Experimental results

## GaTe (GaS type, P63/mmc, Z = 4)
Experimental results
unit cell volume: 242.1 Å³, or 30.26 Å³ per atom

## CsTbCdSe3 (Cmcm, 24 atoms per cell, 153 K, diffraction)
Experimental results
unit cell volume: 749.5 Å³, or 31.23 Å³ per atom

## C11H9 (P-1, Z = 4, 150 K, diffraction)
Experimental results
unit cell volume: 746.8 Å³, or 9.33 Å³ per atom

## Tm4NiMg (F-43m, Z = 16, X-ray diffraction)
Experimental results
unit cell volume: 2422 Å³, or 25.23 Å³ per atom

## TbCo2Ge2 (I4/mmm, Z = 2, diffraction)
Experimental results
unit cell volume: 160 Å³, or 16.00 Å³ per atom

## CaCO3 (calcite, R-3c, hexagonal axes, Z = 6, powder, 300 K, energy-dispersive XRD)
Experimental results
unit cell volume: 367.4 Å³, or 12.25 Å³ per atom

## LiEu2CI3N2 (Fd-3m, Z = 16, 293 K, diffraction)
Experimental results
unit cell volume: 3472 Å³, or 24.11 Å³ per atom

## Sr2MgReO6 (I4/mmm, Z = 2, diffraction)
Experimental results
unit cell volume: 246 Å³, or 12.30 Å³ per atom

## Ca3PCl3 (Pm-3m, Z = 1, diffraction)
Experimental results
unit cell volume: 183.5 Å³, or 26.22 Å³ per atom

## Te3Pt2 (R-3m, hexagonal axes, 30 atoms per cell, diffraction)
Experimental results
unit cell volume: 706.2 Å³, or 23.54 Å³ per atom

## Cu4ClO6F (Pnma, Z = 4, 100 K, diffraction)
Experimental results
unit cell volume: 703.1 Å³, or 14.65 Å³ per atom

## KLi6BiO6 (R-3m, hexagonal axes, 42 atoms per cell, experiment)
Experimental results
unit cell volume: 447.4 Å³, or 10.65 Å³ per atom

## LuB2Os3 (P6/mmm, 6 atoms per cell, polycrystal, powder XRD)
Experimental results
unit cell volume: 79.29 Å³, or 13.21 Å³ per atom

## Th (α, cF4, Fm-3m, 4 atoms per cell, 298 K)
Experimental results
unit cell volume: 131.5 Å³, or 32.87 Å³ per atom

## Co7W6 (D8_5 type, R-3m, hexagonal axes, Z = 3)
Experimental results
unit cell volume: 498.7 Å³, or 12.79 Å³ per atom

## C2H5PNCl (P-1, 60 atoms per cell, 180 K, diffraction)
Experimental results
unit cell volume: 708.5 Å³, or 11.81 Å³ per atom

## ScB2 (AlB2 type, P6/mmm, Z = 1)
Experimental results
unit cell volume: 30.15 Å³, or 10.05 Å³ per atom

## SrI2(H2O)6 (P321, Z = 1)
Experimental results
unit cell volume: 273.6 Å³, or 13.03 Å³ per atom

## Al2CuO4 (Fd-3m, 56 atoms per cell, diffraction)
Experimental results
unit cell volume: 522.6 Å³, or 9.33 Å³ per atom

## HgTe (coloradoite, cubic, F-43m, 8 atoms per cell)
Experimental results
unit cell volume: 269.6 Å³, or 33.70 Å³ per atom

## PbWO4 (PbWO4-I, scheelite type, I41/a, 24 atoms per cell)
Experimental results
unit cell volume: 359.5 Å³, or 14.98 Å³ per atom

## Ga2SnTa5 (W5Si3 type, I4/mcm, 32 atoms per cell)
Experimental results
unit cell volume: 555.3 Å³, or 17.35 Å³ per atom

## NbCr2 (P63/mmc, Z = 4, experimental value quoted from Pearson's Handbook)
Experimental results
unit cell volume: 170.9 Å³, or 14.24 Å³ per atom

## C7H10O6 (P21, 46 atoms per cell, 293 K, diffraction)
Experimental results
unit cell volume: 418.9 Å³, or 9.11 Å³ per atom

## Ca2Al2SiO7 (gehlenite, P-421m, 24 atoms per cell)
Experimental results
unit cell volume: 303 Å³, or 12.62 Å³ per atom

## Nb2O2F3 (C2/c, Z = 4, 296 K, diffraction)
Experimental results
unit cell volume: 358.2 Å³, or 12.79 Å³ per atom

## CsMnCl3 (R-3m, hexagonal axes, Z = 9, diffraction)
Experimental results
unit cell volume: 1257 Å³, or 27.94 Å³ per atom

## H6C5S4Br5 (P-1, Z = 2, 150 K, diffraction)
Experimental results
unit cell volume: 722.8 Å³, or 18.07 Å³ per atom

## KAs4BrO6 (P6/mmm, Z = 1, diffraction)
Experimental results
unit cell volume: 214.9 Å³, or 17.91 Å³ per atom

## Pb2OF2 (P42/nmc, 20 atoms per cell, diffraction)
Experimental results
unit cell volume: 380.5 Å³, or 19.02 Å³ per atom

## Tl (α, P63/mmc, 2 atoms per cell, 298 K)
Experimental results
unit cell volume: 57.17 Å³, or 28.59 Å³ per atom

## CeAgAs2 (P4/nmm, Z = 2, diffraction)
Experimental results
unit cell volume: 175 Å³, or 21.88 Å³ per atom